In experiments on C12H14N2O2S4 (P21/c), the volume is 11.36 Å³/atom (296 K, diffraction). HSE06+D3 predicts that C12H14N2O2S4 [P21/c] has an atomic volume of 11.2 Å³ per atom. the study of a defect in DD-RSH-CAM (in r2SCAN+rVV10's lattice) gives a Bi vacancy (V_{Bi}) in Bi4GeS7 [P-3m1] a DD-RSH-CAM donor transition level below the conduction band minimum of 0.20 eV, a defect acceptor level above the VBM (DD-RSH-CAM) of 0.84 eV and a depth of the deepest CTL from the closest band edge (DD-RSH-CAM functional) of 0.20 eV. r²SCAN gives Yb3Al5O12 [Ia-3d] a splitting between the lowest CB and the next like-spin CB of 0.00 eV, a m_h* (DOS) of 24 m0, an effective valence band density of states (300 K) of 3e+21 cm^-3 and a valence-band separation E_v1 − E_v2 within the VBM spin channel of 0.00 eV. r²SCAN gives FrGdO2 [P63/mmc] a V_zz at the O nucleus of 0.152 ×10²¹ V/m², an electric field gradient asymmetry η at the oxygen nucleus of 0.07, a modulus of the oxygen nuclear quadrupole coupling e²Qq/h of 0.094 MHz and an O NQR frequency ν_NQR (highest line) of 0.028 MHz.